Simulation summary

Experiment gives TaVO5 (Pnma) a volume of 16.19 Å³/atom (diffraction). Calculations on TaVO5 [No. 2] with r2SCAN yield a mean atomic volume of 11.1 Å³ per atom.

Calculations on Ca3Ag7Ga2 [No. 166] with r2SCAN yield a minimum Ag–Ga interatomic distance of 2.70 Å, a minimum Ag–Ag interatomic distance of 2.83 Å, a minimum Ca–Ag interatomic distance of 3.29 Å and a minimum Ca–Ga interatomic distance of 3.29 Å.

Calculations on WVC2 [No. 25] with HSE06 yield an aggregate shear-wave velocity VS of 4.313 km s⁻¹ and a Debye temperature from elastic wave velocities of 669.7 K.

With r2SCAN+rVV10, we obtain for Cs2HgSiTe4 [I-42m] an elastic stiffness constant C11 of 31.3 GPa, an elastic stiffness constant C12 of 13.0 GPa, an elastic stiffness constant C13 of 9.0 GPa, an elastic stiffness constant C33 of 57.0 GPa, an elastic stiffness constant C44 of 8.1 GPa and an elastic stiffness constant C66 of 5.7 GPa.

With r2SCAN with HSE06 band edges, we obtain for a H interstitial in beta-magnesium pyrophosphate [No. 12] (in the growth that favours it most) a formation energy at the VBM for charge state +1 of -2.14 eV and a formation energy at the VBM for charge state -1 of 6.55 eV.

Calculations on the WN(10-10) (P-6m2)/SiGe(110) (F-43m) interface with r2SCAN+rVV10 (remark: this method failed a lab check: work of separation) yield a work of separation of 1.17 J/m^2.

With r2SCAN, we obtain for YTi2N3 [No. 139] (at 6 GPa) a softest optical mode frequency at q = 0 (negative if unstable) of 196.5 cm-1.

Calculations on SrPd4BiAs2 [No. 123] with r2SCAN yield a Pd 4d orbital occupancy per atom of 9.4, an occupied Pd 4d band center relative to the Fermi level of -3.08 eV, a Bi 6s orbital occupancy per atom of 1.7, an occupied Bi 6s band center relative to the Fermi level of -11.52 eV, a Bi 6p orbital occupancy per atom of 3.3 and an occupied Bi 6p band center relative to the Fermi level of -3.76 eV.